According to PBE, EuRhSi (P4/nmm) has a total magnetic moment per atom of 0.00 μB per atom.
At the r2SCAN+rVV10 level, FeCrF6 (iron chromium fluoride) (P42nm) shows an exchange splitting of the conduction band minimum of 2.64 eV.
At the r²SCAN level, LiAgCrO4 (lithium silver chromium oxide) (Cmcm) shows a density ρ of 4.46 g cm⁻³, a signed distance to the hull of all other phases (positive above) of 37 meV per atom and a cohesive energy of 4.38 eV atom⁻¹.
According to VASP (PBEsol with hybrid band edges), Ge, doped with 10^20.05 cm⁻³ Ga, grown at 750 °C (remark: in holes, at the solubility limit) has a log10 doping limit (cm⁻³) of 20.54.
As measured, MnTe (phase not stated) has a Néel temperature of 307 K (hexagonal layered magnetic-ion lattice). At the r2SCAN linear response, Monte Carlo level, MnTe (Pnma) shows a Néel temperature from linear-response theory of 223 K.
According to r2SCAN+rVV10, SnSrSeS (Pmm2) has a cell volume per atom of 28.1 A^3/atom.
According to r2SCANh, NbTaO2N2 (P-1) has a calculated minimum direct band gap of 3.00 eV, a density ρ of 8.71 g cm⁻³ and a signed distance to the hull of all other phases (positive above) of 0 meV per atom.
Experimentally, BS (R-3m) has an optical gap of 3.1 eV (rhombohedral (r-BS), powder, absorption onset at 400 nm, p-type, UV-vis absorption). At the r²SCAN level, r-BS (R-3m) shows a calculated VBM–CBM gap of 2.57 eV.
According to PBEsol+DMFT at 600 K with a fixed double counting, VTeSe (P3m1) (double counting: fixed, kelvin: 600) has a smaller of the magnetic-ion shares of the valence and conduction band edge states in DMFT, taken as 0 when no gap exists or a wide band sets it of 0.0 %.
According to r²SCAN, Co2BeSi (Fm-3m) has a density ρ of 6.85 g cm⁻³, a cohesive energy of 4.98 eV atom⁻¹ and a DOS at the Fermi level of 0.277 per eV per atom.
At the r2SCAN+rVV10 level, SnRb2Sb2Se6 (P-3) shows a density ρ of 4.76 g cm⁻³, a signed distance to the hull of all other phases (positive above) of 6 meV per atom and a cohesive energy of 3.17 eV atom⁻¹.
According to r²SCAN, RbCu2VS4 (rubidium copper vanadium sulfide) (Ama2) has a density ρ of 3.54 g cm⁻³, a signed distance to the hull of all other phases (positive above) of -19 meV per atom and a cohesive energy of 4.11 eV atom⁻¹.
At the optB86b-vdW level, GaLiP2S6 (P312) shows a cell volume per atom of 20.0 A^3/atom.
At the r2SCANh level, CaCu2S2 (calcium copper sulfide) (P-3m1) shows a cell volume per atom of 17.2 A^3/atom.
At the r²SCAN level, antiperovskite SnFe3N (Pm-3m) shows a cell volume per atom of 12.0 A^3/atom.
According to PBEsol, ScBi2FeO6 (scandium bismuth iron oxide) (R3) has a hole effective mass mh* harmonically averaged over directions of 3.009 m₀ and a largest atomic spin magnetic moment of 3.938 μB.
According to r2SCAN+rVV10, Ge5SiC2 (P3m1) has a density of states N(E) averaged over approximately EF ± 0.4 eV of 0.109 states/eV per atom.
According to PET-MAD-S 1.6+D3(BJ) (machine-learned potential), zincblende ZnO (+2% axial strain in the [001] direction) has a strain energy per atom of 0.693 meV per atom and a uniaxial stress (tension positive) of 1.035 GPa.
According to r²SCAN, MgS2 (magnesium sulfide) (Pa-3) (temperature: 300, carriers: holes, doping: 19) has a hole mobility μh at 300 K along the second-highest-mobility axis (AMSET) of 23 cm2/V·s, a relative contribution of polar optical phonons to hole scattering in the pure crystal at 300 K of 93 %, a hole POP scattering rate at 300 K (undoped crystal) of 64.7 per ps, a hole drift mobility μ computed using AMSET at a carrier density of 10¹⁹ cm⁻³ and 300 K of 16 cm2/V·s, an electrical conductivity σ computed with AMSET for 10¹⁹ cm⁻³ hole doping at 300 K of 26 S/cm and a maximum p-type thermoelectric figure of merit at 300 K (assumed κL) of 0.74.
At the HSE06 level, antifluorite Na2Se (Fm-3m) shows a calculated VBM–CBM gap of 3.03 eV.
At the r2SCAN+rVV10 level, RhSbO4(100) (I41md) shows a specific surface energy of 1.60 J m-2.
At the r2SCAN+rVV10 level, MnNH (P4/nmm) shows a total magnetic moment per atom of 0.00 μB per atom.
According to r²SCAN, half-Heusler PbPtHf has a density ρ of 14.48 g cm⁻³ and a cohesive energy of 5.74 eV atom⁻¹.
According to r²SCAN, Fe2RhGe (F-43m) has a largest atomic magnetic moment of 3.02 μB, a saturation magnetisation μ_0M_s of 1.25 T, a magnitude of the spin polarisation P at the Fermi energy of 22 % and an energy gain of the FM state over the most stable alternative spin configuration of 137 meV per magnetic atom.
At the r²SCAN level, Rb2NiP2 (rubidium nickel phosphide) (I4/m) (remark: the magnetic order is undecided) shows a total magnetic moment per atom of 0.00 μB per atom.
At the r2SCAN+rVV10 level, NaGeI3 (R3c) shows a density ρ of 4.36 g cm⁻³ and a cohesive energy of 2.64 eV atom⁻¹.
At the LAK level, Nb3Al intermetallic (Immm) shows a density of states N(E) averaged over approximately EF ± 0.2 eV of 0.869 states/eV per atom and a Fermi velocity averaged over the Fermi surface of 3.552 10⁵ m/s.
According to r2SCAN+U+rVV10, MoTcCl7 (molybdenum technetium chloride) (C2/m) has a total magnetic moment per atom of 0.00 μB per atom.
At the PBEsol level, GaBP2 (P3m1) ((0001) in-plane biaxial strain of +3.6%) shows a calculated minimum vertical band gap of 0.653 eV.
At the r²SCAN level, Rb2LiTlF6 (rubidium lithium thallium fluoride) (Fm-3m) shows a density ρ of 5.38 g cm⁻³, a signed distance to the hull of all other phases (positive above) of -1 meV per atom and a cohesive energy of 3.74 eV atom⁻¹.
In experiments on MoSi2 (I4/mmm), the highest zone-centre phonon is 440 cm⁻¹ (Raman scattering). According to PBEsol, β-MoSi2 (P6222) (remark: without LO-TO splitting) has a highest Γ-point phonon frequency of 424 cm⁻¹.
At the PBEsol level, Hf2CN (P4/mmm) shows an isotropic aggregate VP of 6.393 km s⁻¹, an isotropic aggregate VS of 3.926 km s⁻¹ and a ΘD (elastic) of 566.6 K.